According to r2SCAN, KCaP₃O₉ [P6̄c2] has a strongest Raman line of 1172 cm-1, a strongest Raman line percent of area of 28, a strongest Raman line efficiency of 38 ×10⁻⁹ per cm per sr, a total Raman efficiency of 140 ×10⁻⁹ per cm per sr and a mean electronic permittivity of 2.30.
At the r2SCAN+rVV10 level, CsHf₄N₅ [P6₃/mmc] shows a shear modulus of 102 GPa and a Young's modulus of 255 GPa.
At the r2SCAN level, lithium europium tetraphosphate [C2/c] (at 300 K) shows a median free path (heat carriers) of 27 nm, a median speed (heat carriers) of 2.8 km/s and a median lifetime (heat carriers) of 8.5 ps.
According to HSE06, P_S in ordered GeS₀.₂₅Se₀.₇₅ [P2₁] (1 in 4) has a calculated widest gap near the Fermi level of 1.062 eV and a calculated gap between filled and empty levels of 0.000 eV. Experimentally, GeS0.25Se0.75 (alloy, Pnma) has a band gap of 1.27 eV (nanostructure, diffuse reflectance).
At the r2SCAN level, InAl2F9 [P321] shows a refractive indices for light polarised (across c) of 1.416 and a refractive indices for light polarised (along c) of 1.432.
At the r2SCAN + spin-orbit coupling level, electrons as charge carriers in BiMgO₂F [P4mm] shows a Seebeck coefficient at 300 K (doping 1e+18 per cm³) of -413 μV/K, a Seebeck coefficient at 300 K (doping 1e+19 per cm³) of -218 μV/K and a Seebeck coefficient at 300 K (doping 1e+20 per cm³) of -64 μV/K.
According to r2SCAN+rVV10 with HSE06 band edges, Pm-3m LaB6(111) on P63/mmc MgMoN2(10-10), fit 2 (remark: this method failed a lab check: a barrier's change between two metals on one substrate) has an electron barrier of 1.37 eV and a hole barrier of -0.0881 eV.
According to LDA, a thin film exposing the (110) face of NbPt₄Pd₂ (about 11 Å thick (on the ordered crystal's own axes), with Ni for the outermost Pd) has a work function of 5.33 eV.
According to r2SCAN+rVV10 shifted to the HSE06 gap, BaCaAsCl [R3m] has a refractive index at long wavelengths of 2.36, an electronic permittivity of 5.57, a refractive index at 589 nm of 2.86, a birefringence at long wavelengths of 0.030, a birefringence at 589 nm of 0.301 and an onset of direct absorption at 1 per μm of 2.08 eV.
At the r2SCAN+rVV10 level, C₁₅H₁₂ClN₃O [P1̄] shows an elastic constant (C45) of 1.9 GPa, an elastic constant (C46) of -2.1 GPa and an elastic constant (C56) of -1.2 GPa.
According to r2SCAN, the (0001) surface of YSi4 [P-3m1] has a work function of 5.47 eV.
According to r2SCAN, VCr₄Ir₅ [P4/mmm] has a plasma frequency of 4.47 eV, a rms Fermi velocity of 3.05 ×10⁵ m/s, a resistivity times mean free path of 8.63 ×10⁻¹⁶ Ω m², a lowest plasma frequency of 3.45 eV, a highest plasma frequency of 4.91 eV and a resistivity times mean free path along best axis of 7.18 ×10⁻¹⁶ Ω m².
At the r2SCAN level, Pd12Au6In [R-3] shows an energy of formation of -0.18 eV per atom.
According to r2SCAN+rVV10, C₇H₂BrCl₂N [P2₁/c] has a field gradient Vzz (N) of -8.08 ×10²¹ V/m², a field gradient's asymmetry (N) of 0.13, a quadrupole coupling size (N) of 3.99 MHz, a highest NQR line (N) of 3.12 MHz, a field gradient Vzz (Br) of 79.1 ×10²¹ V/m² and a field gradient's asymmetry (Br) of 0.14.
According to r2SCAN, beta-pentalithium aluminate has a mean phonon frequency (Li) of 440 cm-1, a mean phonon frequency (Al) of 492 cm-1 and a mean phonon frequency (O) of 436 cm-1.
At the PBEsol level, ordered Mg₀.₇₅Cd₀.₂₅Te [P4̄3m] shows a lowest optical phonon at the zone centre (negative if imaginary) of 39.31 cm⁻¹, a mean lattice thermal conductivity at 300 K of 5.714 W/(m K) and a mean lattice thermal conductivity at 300 K with a single isotope of each element of 5.824 W/(m K).
At the a learned potential, on slabs that it relaxed and DFT didn't level, Al₂SnS₄ [Pnna] shows a mean surface energy of the equilibrium shape, from slabs that a learned potential relaxed and DFT didn't of 0.34 J/m², a share of the equilibrium shape on its main form of face, from slabs that a learned potential relaxed and DFT didn't of 51 %, a flatness of the equilibrium shape, from slabs that a learned potential relaxed and DFT didn't of 1.24, an elongation of the equilibrium shape, from slabs that a learned potential relaxed and DFT didn't of 1.9 and a sphericity of the equilibrium shape, from slabs that a learned potential relaxed and DFT didn't of 0.83.
At the anisotropic Eliashberg theory in PBEsol level, MgSc₂S₃ [P3̄m1] shows a superconducting temperature by anisotropic Eliashberg theory of 1.4 K.
According to r2SCAN+U, CuZnP₂O₇ [P2₁/c] has an energy of formation of -2.10 eV per atom.
At the r2SCAN level, the (10-11) surface of Ta5Al3C [P63/mcm] (ending in half a plane of TaAl over TaAl and Ta2C) shows a tensile surface stress averaged over directions of 2.5 N/m.
At the r2SCAN level, mullite-type Bi₂Ga₂Al₂O₉ shows a bulk modulus of 110 GPa.
According to r2SCAN, Cs2ZnGeS4 [Fddd] has a r2SCAN gap without the coupling of 3.23 eV.
At the r2SCAN + spin-orbit coupling level, electrons as charge carriers in BaSr₂MgSi₂O₈ [P3̄m1] shows a Seebeck coefficient at 600 K (doping 1e+18 per cm³) of -475 μV/K, a Seebeck coefficient at 600 K (doping 1e+19 per cm³) of -280 μV/K and a Seebeck coefficient at 600 K (doping 1e+20 per cm³) of -113 μV/K.
At the r2SCAN level, Cr₂TiSe₄ [C2/m] shows a magnetisation of 0.66 T and a spin polarisation at Fermi level of 100 %.